Calculated properties

* C2KO6Y (C2/c): r2SCAN pressure coefficient of the band gap dE_g/dP 45.2 meV/GPa, calculated volume deformation potential of the band gap aV -2.58 eV, calculated dE_g^dir/d ln V -2.58 eV, hydrostatic bulk modulus 57.0 GPa
* Sn2C11Si (R3m): LDA (remark: doubtful) near-Fermi-level density of states (DOS, window half-width ≈ 0.4 eV) 0.071 states/eV per atom
* BaBiSe2F (P4/nmm): r²SCAN+rVV10 distance to the convex hull 26 meV per atom, cohesive energy 4.18 eV atom⁻¹, density ρ 6.49 g cm⁻³, ΔEf with SOC -1.923 eV atom⁻¹
* La2NiO4 (I4/mmm), +3% strain applied along the [001] axis: HSE06 (remark: not the ground state) maximum site-projected spin moment 1.719 μ_B; vs measured: unstrained La2NiO4 (P42/ncm): ordered moment 1.7 μB (for Ni, roughly)
* GaSiTe (R-3m): r²SCAN+rVV10 modulus of elasticity in shear 24.8 GPa, elastic modulus (E) 60.2 GPa, Poisson's ratio σ 0.22, density ρ 4.69 g cm⁻³, hydrostatic bulk modulus 30.8 GPa, universal elastic anisotropy index 1.8
* CaSn4Te5 (I4/mmm): HSE06 calculated bandgap 0.53 eV
* BiF11Y2 (Ibam): r2SCAN hole effective mass along the a axis 16 m_e, mh* along b 24 m_e
* Hg2Se3TeZn2 (P3m1): N12-SX conduction-band effective mass 0.06 m_e
* Ag5Al7 (Pm): r2SCAN optical reflectivity R at 450 nm 75 %, optical reflectivity R at 550 nm 75 %, optical reflectivity R at 633 nm 76 %, optical reflectivity R at 650 nm 77 %
* ThCr2Si2-type LaCo2P2 (I4/mmm), at 2 GPa: MACE-MPA-0 (machine-learned potential) (remark: without LO-TO splitting) maximum zone-center phonon frequency (no LO-TO splitting) 354 cm⁻¹; vs measured: LaCo2P2 (I4/mmm) at ambient pressure: highest zone-centre phonon 347.6 cm⁻¹ (single crystal, Raman)
* NpPu3Rb4S8 (R-3m): r²SCAN+rVV10 unsigned on-site spin magnetic moment (Np, w/ SOC) 3.42 μ_B, unsigned on-site spin magnetic moment (Pu, w/ SOC) 4.61 μ_B, total spin mag. moment incl. SO coupling 18.41 μB per formula unit
* CS2 (Cmce), (101) surface: r²SCAN+rVV10 surface energy γ 0.11 J/m^2
* Al5C3N(0001)/ScAl3N4(010) [wurtzite (11-20)]: r²SCAN+rVV10 ideal work of separation 1.51 J/m^2, shortest nearest-neighbour distance across the interface 1.90 Å, dipole potential step across the interface -0.12 eV
* AlO6SbV (P42nm): r²SCAN+U elastic constant C11 325 GPa, elastic constant C12 190 GPa, elastic constant C13 158 GPa, elastic constant C33 487 GPa, elastic constant C44 147 GPa, elastic constant C66 236 GPa
* Be2SSe (P-4m2): r2SCAN (remark: signs depend on the cell's orientation) piezoelectric charge coefficient d15 -3.3 pC/N, piezoelectric charge coefficient d31 -1.6 pC/N
* Ba6SeS5 (C2/m), at 300 K: r²SCAN+rVV10 lattice thermal conductivity κL of an individual 100 nm crystallite along the a axis 2.9 W/(m K), lattice thermal conductivity along the b axis within a single 100 nm grain 2.7 W/(m K), intragrain lattice thermal conductivity along c for a grain size of 100 nm 2.9 W/(m K)
* CoLa2O6Sn (P21/c): r²SCAN+U conduction-band density-of-states effective mass 27 m_e, conduction-band effective DOS at 300 K 3.5e+21 per cm³, E(next same-spin CB) − E(lowest CB) 0.00 eV, hole effective mass mh* 3.9 m_e, hole DOS mass mdh 3.8 m_e, valence band effective density of states Nv at 300 K 1.9e+20 per cm³
* BeMn6Nb4Zn(10-12) surface (P-3m1): r2SCAN surface energy γ 2.40 J/m^2
* NdTe(100)/TiGe2(111): r²SCAN+rVV10 ideal work of separation 1.30 J/m^2, shortest nearest-neighbour distance across the interface 2.85 Å, ΔΦ (film relative to the substrate) -1.49 eV
* Ca4Hf4O11 (Pm), positive charge carriers (holes): r²SCAN + SOC (remark: The undoped crystal's own electrons and holes change the coefficient by 10 μV/K or more up to 10¹⁸ per cm³ at 900 K, and the second set's often at heavier doping and lower temperature too. Those values hang on the gap, and on giving electrons and holes the same relaxation time. r2SCAN usually makes a gap too narrow. HSE06 gives these bands a gap of 1.52 eV) Seebeck coefficient (1e+18 cm⁻³ doping, 300 K) 443 uV/K, Seebeck coefficient (1e+19 cm⁻³ doping, 300 K) 250 uV/K, Seebeck coefficient (1e+20 cm⁻³ doping, 300 K) 95 uV/K, Seebeck coefficient (1e+21 cm⁻³ doping, 300 K) 37 uV/K
* Mg8SSe7 (P3m1): SCAN calculated bandgap 3.37 eV
* AsLa2PZn2 (C2/m): r2SCAN ΔHf -0.99 eV atom⁻¹
* S2Sc3Te2 (C2/m): r2SCAN real permittivity ε′ at 633 nm 8.7, imaginary part of the dielectric function at 633 nm 6.3
* Ge2Sc (Cmcm), under biaxial strain of +2% in the (001) plane: r2SCAN wavenumber of the lowest-lying optical phonon at the Brillouin zone centre (negative if imaginary) 80.89 cm⁻¹
* AsCs (Cmcm): HSE03 calculated bandgap 0.00 eV
* Ti2VCoIr2Al2 (P-4m2): r2SCAN modulus of elasticity in shear 115 GPa, elastic modulus (E) 289 GPa, Poisson's ratio σ 0.26, density ρ 9.54 g cm⁻³, hydrostatic bulk modulus 200 GPa, universal elastic anisotropy index 0.33
* CoIrSr2 (R3m): r²SCAN+rVV10 DOS at the Fermi level (SOC included) 0.63 per eV per atom
* ScBi3Sb2S9 (P3m1): PBE0 calculated minimum direct band gap 1.677 eV
* AgBPt3 (P-6m2): r2SCAN real permittivity ε′ at 633 nm -9.4, imaginary part of the dielectric function at 633 nm 19
* Al2Cu4Ni (R-3m): r2SCAN (remark: doubtful: it includes the strain energy of another functional's geometry) ΔHf -0.13 eV atom⁻¹
* Hf5Zr (P-62m): r2SCAN n(Hf 5d) per atom summed over filled states 3.0, centre of gravity of the occupied Hf 5d states with respect to the Fermi energy -1.75 eV, n(Zr 4d) per atom summed over filled states 3.1, centre of gravity of the occupied Zr 4d states with respect to the Fermi energy -1.73 eV
* Al3Si2Tb2 (C2/m): r2SCAN atomic volume 19.1 Å3/atom; vs measured: volume 19.12 Å³/atom (diffraction)